First-principles data

Compound  Space group  System  Theory  Result  lab value
intermetallic NbRh  Pmma, No. 51  -  DFT-r2SCAN  D_calc 10.34 g cm⁻³; E_compound − E_competing phases 25 meV atom⁻¹; E_coh 6.36 eV/atom; Fermi-level density of states 0.93 per eV per atom  -
W  -  -  rSCAN  average DOS within approximately ±0.4 eV of the Fermi level 0.432 states/eV per atom  -
LuCo3B2  P6/mmm  -  DFT-r2SCAN  V/N 10.4 A^3/atom  volume = 10.77 Å³/atom (diffraction)
calcium lanthanum aluminum nitride CaLa₂AlN  P4/mmm, No. 123  -  DFT-r2SCAN  D_calc 4.66 g cm⁻³; E_compound − E_competing phases -27 meV atom⁻¹; E_coh 4.51 eV/atom; Fermi-level density of states 0.33 per eV per atom  -
intermetallic BaScPt₂  P2₁/m, No. 11  -  DFT-r2SCAN  D_calc 10.04 g cm⁻³; E_compound − E_competing phases 80 meV atom⁻¹; E_coh 5.38 eV/atom; Fermi-level density of states 0.51 per eV per atom  -
yttrium bismuth chloride YBi₃Cl₁₂  Im3̄m, No. 229  -  DFT-r2SCAN  orientationally averaged effective hole mass (harmonic average) 0.255 m_e  -
SnNb₂C MAX phase  P6₃/mmc, No. 194  -  PET-OMAD, quasi-harmonic to first order (on a structure that the potential relaxed and DFT didn't)  average linear thermal expansion coefficient at 300 K (machine-learning potential) 7.7 ×10⁻⁶ K⁻¹; MLIP-predicted coefficient of thermal expansion α_a at 300 K 6.4 ×10⁻⁶ K⁻¹; linear thermal expansion coefficient along the b axis at 300 K from a machine-learned potential 6.4 ×10⁻⁶ K⁻¹; α_c (300 K, MLIP) 10.3 ×10⁻⁶ K⁻¹  linear thermal expansion coefficient = 7.8 10⁻⁶/K (211 MAX phase, polycrystal, dilatometry), linear thermal expansion coefficient = 6.6 10⁻⁶/K (powder, in the basal plane, 298 to 1073 K, high-temperature X-ray diffraction), linear thermal expansion coefficient = 14.5 10⁻⁶/K (powder, along c, 298 to 1073 K, high-temperature X-ray diffraction)
NiAs₂O₆  P3̄1m, No. 162  -  r2SCAN+U  D_calc 5.76 g cm⁻³; E_compound − E_competing phases -59 meV atom⁻¹  -
sodium palladium phosphide NaPdP  P4/mmm, No. 123  -  DFT-r2SCAN  V/N 19.3 A^3/atom  -
strontium magnesium nitride SrMg₂N₂  P6₃/mmc, No. 194  start: r²SCAN  G0W0 from r2SCAN  smallest vertical quasi-particle gap at the G₀W₀ level with an r²SCAN reference 2.98 eV; energy difference between the lowest direct and fundamental quasiparticle gaps (G₀W₀, r²SCAN starting point) 0.00 eV  -
Cs₃H₂F₄I  Amm2, No. 38  -  DD-r2SCANH with spin-orbit coupling  calculated E_g 6.26 eV  -
gallium tin chloride GaSn₂Cl₅  I4/mcm, No. 140  -  r2SCAN+rVV10  D_calc 3.89 g cm⁻³; E_compound − E_competing phases 67 meV atom⁻¹; E_coh 3.16 eV/atom  -
alpha-Sc  -  -  DFT-r2SCAN  bulk resistivity × MFP, basal plane 14.79 10⁻¹⁶ Ω m²; c-axis resistivity–mean free path product 5.095 10⁻¹⁶ Ω m²; Poisson's ratio (Voigt–Reuss–Hill average) 0.283; longitudinal sound velocity v_l (polycrystalline) 5.558 km s⁻¹; polycrystalline transverse sound velocity 3.058 km s⁻¹; elastic Debye temperature θ_D 347.5 K  Poisson's ratio = 0.279 (polycrystal, 295 K), longitudinal speed of sound = 5.57 km/s (polycrystal, transducer transit time), transverse speed of sound = 3.07 km/s, Debye temperature = 352 K (low-temperature limit)
chromium tantalum tungsten oxide Cr₂TaWO₈  Imm2, No. 44  -  DFT-r2SCAN  V/N 10.8 A^3/atom  -
CeIn  Pmmm  -  DFT-r2SCAN  ΔH_f -0.54 eV/atom  -
scheelite-type W₂BiNaO₈  I4̄, No. 82  -  DFT-r2SCAN  hydrostatic charge constant (d_h) 0.0 pC/N; largest shear piezoelectric strain constant 17.1 pC/N; max. thickness-shear k² 2.7 %  -